Within r²SCAN+rVV10, C$_{4}$H$_{8}$Br$_{4}$STe in P$\bar{1}$, #2 is found to have an atomic volume of 16.0 Å3/atom. Experimentally, C4H8Br4STe (P-1) has a volume of 16.05 Å³/atom (100 K, diffraction).
Within DFT-LDA, rock-salt BaO in Fm$\bar{3}$m, #225 (at 8 GPa) is found to have an atomic volume of 18.6 Å3/atom.
Within r²SCAN+U, Ba$_{3}$Fe$_{6}$O$_{6}$(AsO$_{3}$)$_{2}$(AsO$_{4}$)$_{2}$ in P$\bar{1}$, #2 is found to have an atomic volume of 15.0 Å3/atom.
Ga$_{3}$BAs$_{4}$ in Cm, #8 was studied in r2SCAN meta-GGA, where its atomic volume equals 20.3 Å3/atom.
Within r²SCAN+D3(BJ), 1T-PdSe$_{2}$ is found to have an atomic volume of 19.8 Å3/atom. When PdSe2 (Pbca) is measured, the volume is 21.20 Å³/atom (diffraction).
Mg$_{3}$NiPd$_{2}$Ga$_{3}$ in P$\bar{6}$2m, #189 was studied in r2SCAN meta-GGA, where its atomic volume equals 15.6 Å3/atom.
Within r2SCAN meta-GGA, CaLa$_{2}$Te$_{3}$ in P$\bar{3}$m1, #164 is found to have an atomic volume of 33.7 Å3/atom.
CaSr$_{2}$InO in P4/mmm, #123 was studied in DFT-LDA, where its atomic volume equals 24.6 Å3/atom.